Simulation summary

[SCAN] ZrScSrAs3 (P2_1/m): formation enthalpy = -1.37 eV atom⁻¹
[r2SCAN] Mn2Mg2GeSi (P4mm): formation enthalpy = -0.28 eV atom⁻¹
[r2SCAN] TaxHf1−xAl3 (x = 0.25) (I4/mmm), random substitutional alloy: formation enthalpy = -0.41 eV atom⁻¹
[r2SCAN+rVV10] Bi2CuPdBa2 (P-6m2): formation enthalpy = -0.77 eV atom⁻¹
[r2SCAN] AuPd6Ba2Si (C2/m): formation enthalpy = -0.62 eV atom⁻¹
[HSE06] tetragonal IrTi (remark: doubtful: it includes the strain energy of another functional's geometry): formation enthalpy = -1.03 eV atom⁻¹
[r2SCAN+U+rVV10] CaCuCl4 (P21/c): formation enthalpy = -1.69 eV atom⁻¹
[HSE06] hexagonal trisodium antimonide (P6_3/mmc): formation enthalpy = -0.51 eV atom⁻¹ [experiment: formation enthalpy -197.5 kJ/mol (298 K)]
[PBEsol] AuCoBa2N (P4/mmm): formation enthalpy = -0.59 eV atom⁻¹
[r2SCAN] Hf6P2S (C2/m): formation enthalpy = -1.05 eV atom⁻¹
[r2SCAN] L12 AlCu3 (Pm-3m): formation enthalpy = -0.19 eV atom⁻¹ [experiment: AlCu3 (phase not stated): formation enthalpy -16.8 kcal/mol (298 K)]
[PBEsol] Ba3SrAg4S6 (Cm): formation enthalpy = -1.27 eV atom⁻¹
[PET-MAD-S 1.6 (machine-learned potential)] AuSrSF (P4/nmm): formation enthalpy = -2.13 eV atom⁻¹
[r2SCAN] hexagonal divanadium nitride: formation enthalpy = -1.09 eV atom⁻¹ [experiment: formation enthalpy -264.5 kJ/mol (298 K)]
[MACE-MPA-0 (machine-learned potential)] NiCoGeSi (Pm): formation enthalpy = -0.41 eV atom⁻¹
[r2SCAN] ScTa4C5 (R-3m): formation enthalpy = -0.75 eV atom⁻¹
[PBEsol] Mg4GeSe2S3 (Cm): formation enthalpy = -1.15 eV atom⁻¹
[r2SCAN+rVV10] BiTl (P2_1/m): formation enthalpy = 0.01 eV atom⁻¹
[r2SCAN] Al3Ni2Ca (Cmcm): formation enthalpy = -0.54 eV atom⁻¹
[r2SCAN] 211 MAX phase vanadium aluminium carbide: formation enthalpy = -0.57 eV atom⁻¹ [experiment: formation enthalpy -188.3 kJ/mol, or -0.4879 eV/atom (298 K, from measured equilibrium temperature)]
[r2SCAN+rVV10] VFeSe3 (P1): formation enthalpy = -0.62 eV atom⁻¹
[r2SCAN+U] CrBiCa2O6 (P2_1/m): formation enthalpy = -2.32 eV atom⁻¹
[MACE-MPA-0 (machine-learned potential)] BiWTi2Zr4 (Amm2): formation enthalpy = -0.01 eV atom⁻¹
[BEEF-vdW] Be4RbAs3 (P4/mmm): formation enthalpy = -0.22 eV atom⁻¹
[r2SCAN+rVV10] C6H6S6 (P2_1/c): formation enthalpy = 0.11 eV atom⁻¹
[r2SCAN+U] Ti2Cr2LaCa3O12 (Pm): formation enthalpy = -3.18 eV atom⁻¹
[r2SCAN] Sc2O2Se (P-3m1): formation enthalpy = -3.23 eV atom⁻¹
[optB88-vdW] V6ZrHfGe4 (Amm2) (remark: doubtful: it includes the strain energy of another functional's geometry): formation enthalpy = -0.36 eV atom⁻¹
[r2SCAN] FeSiB (C2/m): formation enthalpy = -0.18 eV atom⁻¹
[r2SCAN] Heusler SnTiNi2: formation enthalpy = -0.43 eV atom⁻¹ [experiment: formation enthalpy -187 kJ/mol (298 K, direct reaction calorimetry)]
[rVV10] Sn4Se7S (Cm): formation enthalpy = -0.32 eV atom⁻¹
[optB86b-vdW] NaBa2Ir (Cmcm): formation enthalpy = -0.03 eV atom⁻¹